Simulation summary

LiCoRhO4 [Imma] / DFT (r2SCAN) / largest atom-resolved magnetic moment: 0.35 μ_B / net magnetization: 0.17 T / absolute DOS spin polarization at E_F: 99 % / FM stabilisation energy against the most favourable competing order: 18 meV per magnetic atom
gamma-BiB3O6 [P21/c] / hybrid DFT (HSE06) / calculated E_g (direct): 5.10 eV
Pb2WO5 [C2/m] / G₀W₀@r2SCAN (with r2SCAN's spin-orbit coupling added) / calculated smallest direct gap from G0W0 with spin-orbit coupling: 4.82 eV / calculated direct QP gap minus fundamental QP gap (G_0W_0, SOC included): 0.22 eV
AgHgMnI5 [P2_1], transition: Néel / r2SCAN linear response / linear-response MFA antiferromagnetic transition temperature T_N: 108 K / Curie-Weiss temperature from linear response: -121 K / energy width of the spin-wave dispersion from a linear-response (LR) calculation: 11 meV / magnon velocity from linear response: 6.1 km/s
CaCN2 [R-3m] / an estimate of Eu²⁺'s light (r2SCAN+U ΔSCF and a learned potential's force constants) / estimated Stokes shift of the Eu²⁺ emission: 0.26 eV / estimated Eu²⁺ emission bandwidth at 300 K: 227 meV
Ti3MnN [Pm-3m] / DFT-PBE / largest atom-resolved magnetic moment: 3.05 μ_B / net magnetization: 0.40 T / absolute DOS spin polarization at E_F: 30 % / FM stabilisation energy against the most favourable competing order: 64 meV per magnetic atom
NbTc2Ga [Fm-3m] / DFT (r2SCAN) / density ρ: 9.88 g/cm3 / decomposition energy (negative if stable): 59 meV atom⁻¹ / atomization energy per atom: 5.73 eV per atom / D(E_F): 0.83 per eV per atom
rock-salt YAs [Fm-3m] / DFT (LDA) / near-Fermi-level density of states (DOS, window half-width ≈ 0.4 eV): 0.125 states/eV per atom
ReP2O7 [R-3] / DFT (r2SCAN) / largest atom-resolved magnetic moment: 1.49 μ_B / net magnetization: 0.00 T / FM stabilisation energy against the most favourable competing order: -4 meV per magnetic atom
LiZnGe [P6_3mc] / DFT-PBEsol / lowest zone-centre optic mode frequency (negative when imaginary): 52.46 1/cm / phonon-limited basal-plane resistivity at 300 K: 31.20 μΩ·cm / phonon contribution to the c-axis resistivity at 300 K: 15.73 μΩ·cm / dimensionless electron–phonon coupling λ_el-ph: 0.838 / mean free path of electrons at 300 K: 5.440 nm
B2 CoAl [Pm-3m] / DFT-PBEsol / elastic constant C44: 152.2 GPa / Hill-averaged Poisson ratio: 0.246 / speed of sound (longitudinal, polycrystalline): 7.453 km/s / transverse sound velocity v_t of the polycrystalline aggregate: 4.326 km/s / elastic-constant Debye temperature T_D: 637.8 K; vs experimental value: Debye temperature = 630 K (calorimetric, adiabatic low-temperature calorimetry)
KAgH2 [I4/mcm] / DFT (r2SCAN) / average volume per atom: 17 Å3/atom
SrMgGe [P-6m2] / DFT-PBEsol / K_0: 36 GPa
YBi2O4I [P4/mmm] / DFT (r2SCAN) / optical permittivity ε_opt: 6.00
Tb2Ir2CuBe [C2/m] / the free ion's multiplets / effective paramagnetic moment μ_eff of the isolated f-electron ion at 300 K: 9.7 μ_B
Al, biaxially strained by -1% in the (110) plane / RPBE / near-Fermi-level density of states (DOS, window half-width ≈ 0.2 eV): 0.408 states/eV per atom / average electron speed at the Fermi level: 14.42 10⁵ m/s / isotropically averaged Drude plasma energy: 12.48 eV / directionally averaged resistivity–mean free path product: 5.031 10⁻¹⁶ Ω m²; vs experimental value: unstrained Al (Fm-3m): plasma energy = 14.76 eV (Drude fit to measurements, epsilon infinity taken as 1), product of resistivity and mean free path = 7.6 10⁻¹⁶ Ω m² (single crystal, by Fuchs' model, residual resistivity against thickness)
KHgCl3 [Pm-3m] / HSEsol / calculated E_g (direct): 2.19 eV / bandgap calculated with spin–orbit coupling (SOC): 0.31 eV / density ρ: 4.06 g/cm3 / decomposition energy (negative if stable): 69 meV atom⁻¹
K3InBr2Cl2 [Cmmm] / r2SCAN+rVV10 / E_form: -1.8 eV per atom
beta-W-type Nb3In / DFT-PBEsol / calculated band-gap energy: 0.0 eV; vs experimental value: band gap = 0 eV (a metal, no gap)
AlInSe2 [I4/mcm] / PET-OMAD-S (machine-learned potential) / average volume per atom: 24 Å3/atom
SrSmAl4 [F-43m] / DFT (r2SCAN) / density ρ: 4.37 g/cm3 / decomposition energy (negative if stable): 34 meV atom⁻¹ / D(E_F): 0.45 per eV per atom
LuCuS2 [P3m1] / DFT-PBEsol / E_form: -1.4 eV per atom
β-Rb2C2O4 / an optimally tuned hybrid (PBE-based, with a spin-orbit correction) / calculated energy difference ΔE_g between the smallest direct and fundamental band gaps using the optimally tuned (OT) hybrid: 0.00 eV
HfOCl2 [Immm] / DD-r2SCANH with spin-orbit coupling / excess of the smallest direct bandgap over the fundamental bandgap at the DD-r2SCANH level: 0.11 eV